DFT results

[r2SCAN + spin-orbit coupling] tetragonal Sr2CoN (P4/mmm): orbital magnetic moment of cobalt with spins along the a axis = 0.056 μ_B
[r2SCAN] orthorhombic Na2W2O7 (Cmc21): shear modulus = 48.3 GPa, modulus of elasticity in tension = 122 GPa, Poisson's ratio (μ) = 0.27, volumetric mass density = 6.32 g/cc, bulk modulus = 74.4 GPa, universal elastic anisotropy (A_U) = 3.2
[r2SCAN] Ti3Ir2Zn (P-3m1): CIE L* = 75, a* = 7, CIELAB b* (+ yellow, − blue) = 3, metric chroma C*_ab = 7
[r2SCAN] tetragonal BaPm2PdO5 (P4/mbm): formation enthalpy = -2.89 eV per atom
[PBEsol] PbSi5 (C2/m): min. optical phonon freq. at Γ (imag. as negative) = 35.35 cm-1
[r2SCAN] Ba3Y2S6 (I4/mmm): formation enthalpy = -2.38 eV per atom
[HSE06] orthorhombic KCu2NbSe4 (Ama2), fluorine-for-selenium substitution, site multiplicity 4, Wyckoff letter b, coordinates 0.25, 0.29, 0.49: (0/+) charge transition level above the VBM = 1.33 eV, (0/+) charge transition level below the CBM = 0.88 eV, (−/0) charge transition level above the VBM = 2.09 eV, (−/0) charge transition level below the CBM = 0.12 eV
[r2SCAN shifted to the HSE06 gap] orthorhombic LiSCN (Pnma): n_a(589 nm) = 1.96, refractive index at 589 nm for light polarized along b = 1.68, refractive index along the c axis at 589 nm = 2.28
[r2SCAN with hybrid band edges] amorphous Ca0.8Si0.2O1.03N0.11 in contact with 4H-SiC (remark: a learned potential made the glass): valence band offset (VBO, barrier for holes from 4H-SiC into Ca0.8Si0.2O1.03N0.11) = 0.895 eV
[r2SCAN] monoclinic LiCuO2 (C2/m): EFG V_zz (Li) = -0.124 ×10²¹ V/m², EFG asymmetry parameter η at the Li site = 0.20, Li quadrupolar coupling constant C_Q (absolute value) = 0.120 MHz, maximum lithium nuclear quadrupole resonance (NQR) frequency = 0.060 MHz, EFG V_zz (Cu) = -14.1 ×10²¹ V/m², EFG asymmetry parameter η at the Cu site = 0.14
[r2SCAN+U] monoclinic Li2FeAlO4 (Pc): hole eff. mass (4° from c) = 3.7 m0, b-axis hole mass m_h,b = 7.4 m0, m* of holes at 4° from the normal to (100) = 23 m0
[HSE06] monoclinic Rb2Bi4O11 (C2/m): computed minimum direct band gap = 1.73 eV
[r2SCAN] orthorhombic TaNbB3 (Cmcm): intraband plasma frequency = 5.68 eV, r.m.s. Fermi speed = 6.79 ×10⁵ m/s, figure of merit ρ_0λ = 10.9 ×10⁻¹⁶ Ω m², ħω_p,min = 4.87 eV, largest principal plasma frequency = 6.39 eV, product of bulk resistivity and mean free path (ρ_0λ) along the optimal axis = 8.87 ×10⁻¹⁶ Ω m²
[r2SCAN] KInW2O8 (P-3m1): static ε_r = 6.2
[r2SCAN+rVV10 and r2SCAN] LaCuMgTe3 (P21/m): wavenumber ν̃ of the most intense IR line = 169 cm-1, integrated intensity of the strongest infrared absorption band = 434 km/mol, total IR intensity = 1755 km/mol, maximum polar-mode LO frequency ω_LO = 244 cm-1
[r2SCAN+U] V2.25Ti0.75O5 (P-1), chemically disordered alloy (remark: The cell didn't keep the structure that is given, since the atoms of one kind of site moved 0.08 Å together, so its values are those of a distorted form): mixing energy per atom (ΔE_mix) = -38.8 meV per atom, interaction parameter of mixing Ω_mix = -0.551 eV per shared site, spin magnetisation per atom = 0.53 μB per atom, volumetric mass density = 4.57 g/cc, (V − V_Vegard)/V_Vegard = 0.2 %
[Stillinger-Weber (force field)] Zn7S3Te4 (Imm2) (remark: without LO-TO splitting): top zone-centre optical mode = 457 cm-1
[r2SCAN] LaRh4Ir2 (I4/mmm): unscreened plasma energy of the conduction electrons = 4.85 eV, minimum unscreened ħω_p over polarizations = 4.33 eV, lowest plasmon energy = 9.34 eV, plasmonic figure of merit −ε′/ε″ at 633 nm = 0.28, solar energy absorption of an opaque layer = 30 %, VLT (10 nm film) = 15 %
[r2SCAN] hexagonal V5Ge3C (P63/mcm): intraband plasma frequency = 1.79 eV, r.m.s. Fermi speed = 1.65 ×10⁵ m/s, figure of merit ρ_0λ = 27.8 ×10⁻¹⁶ Ω m², ħω_p,min = 1.70 eV, largest principal plasma frequency = 1.95 eV, product of bulk resistivity and mean free path (ρ_0λ) along the optimal axis = 23.4 ×10⁻¹⁶ Ω m²
[r2SCAN + spin-orbit coupling] AgAlTe2 (I-42d), electrons: highest power factor normalised by the relaxation time at 300 K = 4.1 ×10¹⁰ W/(m K² s), highest power factor normalised by the relaxation time at 600 K = 24 ×10¹⁰ W/(m K² s), highest power factor normalised by the relaxation time at 900 K = 52 ×10¹⁰ W/(m K² s)
[HSE06] B4 MgSe, Mg 2p3/2 core level: E_B referred to the valence-band maximum (VBM) = 48.78 eV
[B3LYP] beta-Na2S2 (P63/mmc): formation enthalpy = -1.02 eV per atom [observed: formation enthalpy = -398 kJ/mol, or -1.03 eV/atom (powder, 298.15 K, experimental value quoted from the National Bureau of Standards tables)]
[SevenNet-l3i5 (machine-learned potential)] BaPdAs2 (Cmcm): formation enthalpy = -0.84 eV per atom
[r2SCAN] InGa5BAs7 (R3m), -1.5% uniaxial strain along [0001]: V/N = 22.1 Å³/atom
[r2SCAN+rVV10] tetragonal Ba7Bi3O2 (I4/mmm): intraband plasma frequency = 1.78 eV, r.m.s. Fermi speed = 3.26 ×10⁵ m/s, figure of merit ρ_0λ = 52.5 ×10⁻¹⁶ Ω m², ħω_p,min = 1.14 eV, largest principal plasma frequency = 2.03 eV, product of bulk resistivity and mean free path (ρ_0λ) along the optimal axis = 40.6 ×10⁻¹⁶ Ω m²
[GFN1-xTB (tight binding)] tetragonal ordered GaP0.25As0.75 (I-42m): V/N = 23.6 Å³/atom
[r2SCAN] orthorhombic ordered KTa0.5Nb0.5O3 (Imm2), strontium-for-potassium substitution, 1 in every 8 substituted: unit-cell edge length a = 5.653 Å, lattice parameter b = 7.995 Å, c-axis length = 5.653 Å, average bond length at the dopant site (12 nearest neighbors) = 2.778 Å, change in average atomic volume = -0.546 %
[r2SCAN+rVV10] triclinic C10H7Br3N2O (P-1): nearest-neighbour bond length d(C–H) = 1.08 Å, nearest-neighbour bond length d(O–N) = 1.26 Å, nearest-neighbour bond length d(C–N) = 1.32 Å, shortest C–C distance = 1.37 Å, nearest-neighbour bond length d(C–Br) = 1.89 Å
[r2SCAN] tetragonal NiPdSn4 (P4/mmm): spectral extent of optical hyperbolicity = 0.00 eV, mean imaginary part of the interband dielectric function from 800 to 2500 nm = 20
[r2SCAN+rVV10] monoclinic SbP5 (Cm), at a temperature of 600 K: a-axis lattice thermal conductivity = 1.5 W m-1 K-1, lattice thermal conductivity along the b axis = 7.5 W m-1 K-1, κ_L along c = 0.56 W m-1 K-1
[LDA] monoclinic CoTeI (C2/m), two-dimensional structure, 2-layer stack: conduction band minimum below the vacuum level = 4.52 eV
[r2SCAN and r2SCAN+rVV10] W3Se4S2 (P-6m2) (remark: signs depend on the cell's orientation): ionic part of the EO coefficient r22 = -0.04 pm/V